Calculated properties

Calculations on scandium nickel germanide (Sc6Ni18Ge11) (No. 71) with r²SCAN yield a magnetic moment per atom of 0.0 Bohr magnetons per atom.
With r²SCAN, we obtain for hafnium manganese silicide (Hf2Mn3Si4) (No. 14) a magnetic moment per atom of 0.0 Bohr magnetons per atom.
Calculations on LaFeAl11 intermetallic (No. 12) with r²SCAN yield a magnetic moment per atom of 0.0 Bohr magnetons per atom.
Calculations on iron monosilicide (FeSi) (No. 191) with HISS yield a magnetic moment per atom of 1.2 Bohr magnetons per atom. In the lab, FeSi (phase not stated) shows a saturation moment per atom of 0.1 μB (5 K, disordered alloy, per Fe atom, magnetisation measurements).
With r²SCAN+U, we obtain for CaMn(SeO4)2 (R-3) a magnetic moment per atom of 0.4 Bohr magnetons per atom.
Calculations on Fe6Ti4O15 (P-1) with r²SCAN+U yield a magnetic moment per atom of 0.0 Bohr magnetons per atom.
With r²SCAN, we obtain for CrCoPt2 intermetallic (No. 139) a magnetic moment per atom of 0.0 Bohr magnetons per atom.
Calculations on molybdenum rhenium oxide (MoRe3O8) (No. 3) with r²SCAN (remark: the magnetic order is undecided) yield a magnetic moment per atom of 0.0 Bohr magnetons per atom.
With r²SCAN, we obtain for Rb2KCuF6 (Fm-3m) a magnetic moment per atom of 0.0 Bohr magnetons per atom.
Calculations on cesium iron fluoride (Cs3Fe2F9) (No. 194) with r²SCAN+U (remark: the magnetic order is undecided) yield a magnetic moment per atom of 0.0 Bohr magnetons per atom.
With LAK, we obtain for quaternary Heusler MnFeCoGa (F-43m) a magnetic moment per atom of 1.8 Bohr magnetons per atom. Measurements on MnFeCoGa (F-43m) find a saturation moment per atom of 0.8 μB (5 K, SQUID magnetometry).
With r²SCAN+rVV10, we obtain for cesium silver plutonium bromide (Cs3Ag2PuBr9) (No. 164) a magnetic moment per atom of 0.0 Bohr magnetons per atom.
Calculations on sodium actinium osmium oxide (Na2AcOsO6) (No. 14) with r²SCAN yield a magnetic moment per atom of 0.1 Bohr magnetons per atom.
With PBEsol, we obtain for cadmium vanadium oxide (CdV2O4) (No. 227) (remark: not the ground state) a magnetic moment per atom of 0.6 Bohr magnetons per atom.
With r²SCAN, we obtain for iron cobalt germanide (Fe3Co4Ge2) (No. 164) a magnetic moment per atom of 1.6 Bohr magnetons per atom.
Calculations on tusionite (MnSn(BO3)2) with r²SCAN+U yield a magnetic moment per atom of 0.0 Bohr magnetons per atom. Experiment gives it a saturation moment per atom of 0.502 μB (powder, in a saturating field, 1.8 K, saturation magnetization in fields up to 14 T).